{"compound": "La2TiPd3Ge4", "space_group": "#115", "method": "DFT (r2SCAN)", "reflectance (450 nm) [%]": 47, "reflectance (550 nm) [%]": 51, "reflectance (633 nm) [%]": 53, "reflectance (650 nm) [%]": 54}
{"compound": "LaAc(BO3)2", "space_group": "#15", "method": "DFT (r2SCAN)", "field gradient Vzz (B) [×10²¹ V/m²]": 2.67, "field gradient's asymmetry (B)": 0.07, "quadrupole coupling size (B) [MHz]": 2.62, "highest NQR line (B) [MHz]": 1.31}
{"compound": "ScMnNi", "space_group": "#74", "method": "DFT (r2SCAN)", "bulk modulus [GPa]": 111}
{"compound": "MgPd3Ga2", "space_group": "#164", "method": "DFT (r2SCAN)", "remark": "metallic, and in good metals electrons carry most of the heat", "bulk over shear modulus": 3.89, "longitudinal sound speed [km/s]": 4.54, "transverse sound speed [km/s]": 1.99, "mean sound speed [km/s]": 2.24, "Debye temperature [K]": 272, "minimum lattice thermal conductivity [W/(m K)]": 0.79}
{"compound": "NdAg3Te3(11-23) slab", "space_group": "#148", "method": "r²SCAN+rVV10", "remark": "4f levels left out", "surface ionization energy [eV]": 5.0}
{"compound": "Y2Rh5Ga2Bi", "space_group": "#127", "method": "DFT (r2SCAN)", "field gradient Vzz (Bi) [×10²¹ V/m²]": 8.35, "field gradient's asymmetry (Bi)": 0.00, "quadrupole coupling size (Bi) [MHz]": 85.2, "highest NQR line (Bi) [MHz]": 14.2}
{"compound": "Li2MgZrTe4", "space_group": "#10", "method": "r²SCAN+rVV10", "energy above hull [meV/atom]": 35, "cohesive energy [eV/atom]": 3.69, "density [g/cm³]": 5.15, "formation energy with spin-orbit coupling [eV/atom]": -1.053}
{"compound": "Cd2GeAs4(001) slab", "space_group": "#62", "method": "RPBE", "adsorption energy of O by RPBE [eV]": 1.14, "adsorption energy of CO by RPBE [eV]": -0.03, "adsorption energy of O less that of CO by RPBE [eV]": 1.18}
{"compound": "VCr2", "space_group": "#139", "method": "DFT (r2SCAN)", "resistivity times mean free path along worst axis [×10⁻¹⁶ Ω m²]": 13.4}
{"compound": "Sr3O2F", "space_group": "Cmcm", "method": "DFT (r2SCAN)", "resistivity times mean free path along worst axis [×10⁻¹⁶ Ω m²]": 188}
{"compound": "beta-Si3N4", "system": "Si_N–Hf_Si", "method": "PBE0", "remark": "some electrons of Hf_Si–Si_N(-3) may be the host's own; some electrons of Hf_Si(-2) may be the host's own", "binding energy (positive if they attract) (Hf_Si(-2) + Si_N(-1) → Hf_Si–Si_N(-3)) [eV]": -0.06}
{"compound": "K3PS3", "space_group": "#160", "method": "hybrid DFT (HSE06)", "calculated band gap [eV]": 3.7}
{"compound": "K7Fe5S10", "space_group": "#15", "method": "r²SCAN+rVV10", "remark": "without LO-TO splitting", "top optical phonon [cm⁻¹]": 391}
{"compound": "CaCoTeO5", "space_group": "C2/c", "method": "r²SCAN+U", "mean Bader charge (Ca) [e]": 1.66, "mean Bader charge (Co) [e]": 1.37, "mean Bader charge (Te) [e]": 3.45, "mean Bader charge (O) [e]": -1.30}
{"compound": "bcc V", "method": "r²SCANh", "volume [Å³ per atom]": 13, "experimental value": "volume = 13.94 Å³/atom (diffraction)"}
{"compound": "Y6BiAs3P2", "space_group": "#12", "method": "r²SCAN+rVV10", "states at the Fermi level per eV per atom of its element (Y 4d)": 0.12, "states at the Fermi level per eV per atom of its element (Bi 6s)": 0.00, "states at the Fermi level per eV per atom of its element (Bi 6p)": 0.17, "states at the Fermi level per eV per atom of its element (As 4s)": 0.00, "states at the Fermi level per eV per atom of its element (As 4p)": 0.076, "states at the Fermi level per eV per atom of its element (P 3p)": 0.058}
{"compound": "Fe2Pd8Al", "space_group": "C2/m", "method": "r²SCAN + SOC", "magnetic anisotropy constant [MJ/m³]": 0.60, "magnetic anisotropy energy [meV per magnetic atom]": 0.30, "magnetic anisotropy field [T]": 2.5, "magnetic hardness parameter": 1.45, "bound on the energy product [kJ/m³]": 72, "spin magnetisation [T]": 0.60}
{"compound": "Sb2S2Te", "space_group": "#160", "method": "rev-vdW-DF2", "lowest optical phonon at the zone centre (negative if imaginary) [cm⁻¹]": 44.92}
{"compound": "Y2Ti2O5Se2", "space_group": "#139", "system": "for T = 300 K", "method": "DFT (r2SCAN)", "lattice thermal conductivity within one 100 nm grain (a) [W/(m K)]": 5.9, "lattice thermal conductivity within one 100 nm grain (b) [W/(m K)]": 5.9, "lattice thermal conductivity within one 100 nm grain (c) [W/(m K)]": 1.7}
{"compound": "Ti3MnO", "space_group": "#221", "method": "PBEsol+DMFT at 600 K with a fixed double counting", "magnetic ions' share of the states at the poorer edge of the gap by DMFT, taken as 0 if there is no gap or a wide band sets it [%]": 0.00}
{"compound": "AgCd2InS4", "space_group": "I-42m", "system": "(101) surface, ending in half a plane of Ag over S", "method": "r²SCAN+rVV10", "outer atoms move out from slab middle (Ag) [Å]": -1.03}
{"compound": "FrTiVF6", "space_group": "Imma", "method": "r²SCAN+U", "remark": "has imaginary modes; without LO-TO splitting", "top optical phonon [cm⁻¹]": 546}
{"compound": "C6H17GeN3S3", "space_group": "#2", "method": "r²SCAN+rVV10", "shear modulus [GPa]": 7.5, "Young's modulus [GPa]": 19.6, "Poisson ratio": 0.30, "density [g/cm³]": 1.74, "hydrostatic bulk modulus [GPa]": 14.0, "universal anisotropy index": 2.9}
{"compound": "Ho3CuSiSe7", "space_group": "#173", "method": "DFT (r2SCAN)", "field gradient Vzz (Cu) [×10²¹ V/m²]": 8.23, "field gradient's asymmetry (Cu)": 0.00, "quadrupole coupling size (Cu) [MHz]": 43.8, "highest NQR line (Cu) [MHz]": 21.9, "field gradient Vzz (Si) [×10²¹ V/m²]": -0.59, "field gradient's asymmetry (Si)": 0.00}